Computed values

BaSeF6 (R-3m) | r2SCAN | volume per atom 14.9 Å^3/atom
SrBi<sub>2</sub>S<sub>4</sub> (Cmcm) | HSE06 | calculated minimum direct band gap 1.56 eV | calculated band gap including spin-orbit coupling 0.73 eV | calculated lowest direct bandgap including spin-orbit interaction 0.73 eV
YbAg<sub>2</sub> (I4/mmm) | r2SCAN | Yb-5d N(E<sub>F</sub>) per eV per Yb atom 0.59 | Yb-4f N(E<sub>F</sub>) per eV per Yb atom 2.25 | Ag-4d N(E<sub>F</sub>) per eV per Ag atom 0.026
Li<sub>5</sub>CrCl<sub>8</sub> (Cmmm) | r²SCAN+U and HSE06 | frequency of the most intense IR-active phonon 224 cm-1 | band strength A of the most intense IR absorption 765 km/mol | infrared intensity sum 3980 km/mol | maximum polar-mode LO frequency ω<sub>LO</sub> 398 cm-1
Hf2TiSe6 (C2/m) | r²SCAN+rVV10 | G 18.0 GPa | Young's modulus E 46.0 GPa | Poisson ratio 0.28 | volumetric mass density 6.52 g/cm^3 | bulk modulus B 27.7 GPa | universal anisotropic index 10
GaAlSe<sub>3</sub> (Cc) | r²SCAN and r²SCAN+rVV10 (remark: signs depend on the cell's orientation) | ionic contribution to the Pockels coefficient r<sub>33</sub> 2.41 pm/V | ionic contribution to the Pockels coefficient r<sub>11</sub> -0.14 pm/V | ionic contribution to the Pockels coefficient r<sub>23</sub> -1.03 pm/V | ionic contribution to the Pockels coefficient r<sub>21</sub> 0.28 pm/V | ionic contribution to the Pockels coefficient r<sub>62</sub> 0.28 pm/V | ionic contribution to the Pockels coefficient r<sub>42</sub> -0.57 pm/V
Li<sub>2</sub>BaBe<sub>4</sub>O<sub>6</sub> (P4/ncc), T/K = 300 | r2SCAN | third- to second-order force ratio F<sub>3</sub>/F<sub>2</sub> in percent at classical thermal displacements 14 | percentage contribution of four-phonon processes to the scattering of heat-carrying phonons 7 | coherence contribution to lattice thermal conductivity in percent 21
Na<sub>2</sub>PdO<sub>2</sub> (Immm), V<sub>Pd</sub> defect | r²SCAN with HSE06 band edges (remark: further charges may be stable) | E<sub>ZPL</sub> (hole capture, initial charge -2) 2.12 eV | reorganization energy for hole capture by the q = -2 defect 0.37 eV | average phonon energy ⟨ħω⟩ for hole trapping at a defect of charge -2 57 meV | HR factor S, lower limit (h⁺ capture, charge state -2) 6.5 | crossing-point barrier for nonradiative multiphonon hole capture by the center in charge state -2 2.11 eV | emission peak energy for radiative hole capture in charge state -2 1.76 eV
KBiP4O12 (P21/c) | r2SCAN | volume per atom 13.7 Å^3/atom [measured: volume 13.50 Å³/atom (diffraction)]
potassium hexabromorhenate(IV) (K<sub>2</sub>ReBr<sub>6</sub>) (C2/m) | r²SCAN+rVV10 | net magnetic moment μ 0.00 μB per atom
D019 Ti<sub>3</sub>In (P6<sub>3</sub>/mmc) | r2SCAN | volumetric mass density 5.97 g/cm^3 | decomposition energy ΔE<sub>d</sub> (compound minus competing phases) 20 meV/atom | E<sub>coh</sub> per atom 4.29 eV/atom | N(E<sub>F</sub>) 0.68 per eV per atom
BiMnVO5 (P-1) | r²SCAN+U | elastic tensor component C<sub>11</sub> 96.7 GPa | elastic tensor component C<sub>12</sub> 48.6 GPa | elastic tensor component C<sub>13</sub> 37.6 GPa | elastic tensor component C<sub>22</sub> 132 GPa | elastic tensor component C<sub>23</sub> 35.0 GPa | elastic tensor component C<sub>33</sub> 98.3 GPa
CaLaMnCrO6 (Pc) | r²SCAN+U and HSE06 | elastic tensor component C<sub>11</sub> 332 GPa | elastic tensor component C<sub>12</sub> 134 GPa | elastic tensor component C<sub>13</sub> 132 GPa | elastic tensor component C<sub>22</sub> 312 GPa | elastic tensor component C<sub>23</sub> 107 GPa | elastic tensor component C<sub>33</sub> 340 GPa
La2ScPt4Sn3 (P-4m2) | r2SCAN | lanthanum electric field gradient (V<sub>zz</sub>) 5.46 ×10²¹ V/m² | quadrupole asymmetry parameter for lanthanum 0.02 | absolute value of eQV_zz/h at the lanthanum nucleus 27.2 MHz | highest nuclear quadrupole resonance frequency of lanthanum 5.82 MHz | scandium electric field gradient (V<sub>zz</sub>) 3.76 ×10²¹ V/m² | quadrupole asymmetry parameter for scandium 0.00
cesium hexachloroplumbate(IV) (Cs<sub>2</sub>PbCl<sub>6</sub>) (Fm-3m), free holes | r²SCAN+SOC | maximum power factor divided by relaxation time at 300 K 21 ×10¹⁰ W/(m K² s) | maximum power factor divided by relaxation time at 600 K 31 ×10¹⁰ W/(m K² s) | maximum power factor divided by relaxation time at 900 K 36 ×10¹⁰ W/(m K² s)
Cs<sub>3</sub>AgH<sub>4</sub> (Imm2) | LDA (remark: doubtful: it includes the strain energy of another functional's geometry) | formation energy per atom -0.24 eV/atom